Computed values

formula, space group, case, theory, remark, enthalpy of formation [eV/atom], measured
Mg8CdMo15O32, Cm, -, r²SCAN+U, -, -2.22, -
GaCrTe3, Pnma, -, r²SCAN+rVV10, -, -0.42, -
Ag2Br6Cl, C2/c, -, r²SCAN+rVV10, -, -0.20, -
Yb3Pd4Ge4, Immm, -, r2SCAN, -, -0.85, -
rhombohedral CrCl3, R-3, -, r²SCAN+U+rVV10, -, -1.43, "CrCl3 (phase not stated): formation enthalpy -556.5 kJ/mol, or -1.442 eV/atom (298 K)"
RbHgI6, C2/m, -, r²SCAN+rVV10, -, -0.48, -
C6H2N3O7Tl, P21/c, -, r²SCAN+rVV10, -, -0.22, -
CsCeCdSe3, Cmcm, -, vdW-DF-cx, -, -1.32, -
La2Sn0.2Zr1.8O7, Fd-3m, random alloy, r2SCAN, -, -3.70, -
FeRh2Al8, Immm, -, HSE06, not the ground state; doubtful: it includes the strain energy of another functional's geometry, -0.60, -
Rb3V2F7, I4/mmm, -, r²SCAN+U, -, -3.05, -
Ag2BiAsO6, C2, -, SCAN, doubtful: it includes the strain energy of another functional's geometry, -0.81, -
MgSiPAs, I212121, -, AM05, -, -0.33, -
Ti4InSiC2, P-6m2, -, SevenNet-0 (machine-learned potential), -, -0.80, -
Cs2LiAlSb2, Ibam, -, r²SCAN+rVV10, -, -0.67, -
CuInO2, C2, -, MACE-MPA-0 (machine-learned potential), doubtful: it relaxed to a cell whose proportions differ from the given one's by over 8%, -1.05, -
AgCuGa2Te2Se2, C2, -, SevenNet-0 (machine-learned potential), -, -0.37, -
CaGa2, R-3m, -, AM05, doubtful: it includes the strain energy of another functional's geometry, -0.19, "CaGa2 (P63/mmc): formation enthalpy -116 kJ/mol (at 298 K, by liquid-gallium solution calorimetry)"
CaMgTe2, R-3m, -, HSE06, -, -1.38, -
Ca3AgSn3, C2/m, -, r2SCAN, -, -0.67, -
CsYCdSe3, Cmcm, -, r2SCAN, -, -1.61, -
TiNi4Al5, P4/mmm, -, r2SCAN, -, -0.63, -
SrMgFe4O8, P63/mcm, -, HSE06, -, -2.08, -
AgZr4S8, R-3m, -, r2SCAN, -, -1.60, -
Mg4ZnSe5, R3m, -, HSE06, -, -1.30, -
Sr2Pt3O8, C2/m, -, r2SCAN, -, -1.49, -
TmFe2Ge2, I4/mmm, -, r2SCAN, -, -0.46, -
C14H8Mn2MoN12, P-1, -, r²SCAN+rVV10, -, 0.05, -
Ti2SiO, R3m, -, PBEsol, -, -1.49, -
Mg6CuSi, Amm2, -, r2SCAN, -, 0.01, -
Bi2Sn3Te6, R-3m, -, r²SCAN+rVV10, -, -0.28, -
HfRuIn5, P4/mmm, -, r2SCAN, -, -0.16, -